Calculated properties

M-YTaO4 (C2/c); PET-MAD corrected by r²SCAN, by thermodynamic integration; melting point: 2123 K; ΔH$_{fus}$ (DFT-corrected potential): 120.0 kJ/mol; ΔV$_{fus}$/V (interatomic potential with DFT correction): 11.1 % [experimental value: YTaO4 (I41/a): melting point 2363 K (DTA in sealed W crucibles)]
Zr$_2$Al$_3$ intermetallic (Fdd2); PET-MAD corrected by r²SCAN, by thermodynamic integration; melting point: 1952 K; ΔH$_{fus}$ (DFT-corrected potential): 142.5 kJ/mol; ΔV$_{fus}$/V (interatomic potential with DFT correction): 5.2 % [experimental value: melting point 1868 K (incongruent)]
zircon-type thorium silicate (ThSiO4); PET-MAD corrected by r²SCAN, by thermodynamic integration; melting point: 1919 K; ΔH$_{fus}$ (DFT-corrected potential): 91.2 kJ/mol; ΔV$_{fus}$/V (interatomic potential with DFT correction): 8.6 % [experimental value: ThSiO4 (β (huttonite, monazite type), P21/c): melting point 1975 °C, or 2248 K (incongruent (peritectic))]
Ti$_2$Cu intermetallic (I4/mmm); PET-MAD corrected by r²SCAN, by thermodynamic integration; melting point: 1387 K; ΔH$_{fus}$ (DFT-corrected potential): 53.4 kJ/mol; ΔV$_{fus}$/V (interatomic potential with DFT correction): 1.8 % [experimental value: melting point 1288 K (thermal analysis)]
Sc$_2$Nb$_3$Si$_4$ (scandium niobium silicide) (Pnma); PET-MAD corrected by r²SCAN, by thermodynamic integration; melting point: 2450 K; ΔH$_{fus}$ (DFT-corrected potential): 465.3 kJ/mol; ΔV$_{fus}$/V (interatomic potential with DFT correction): 7.8 %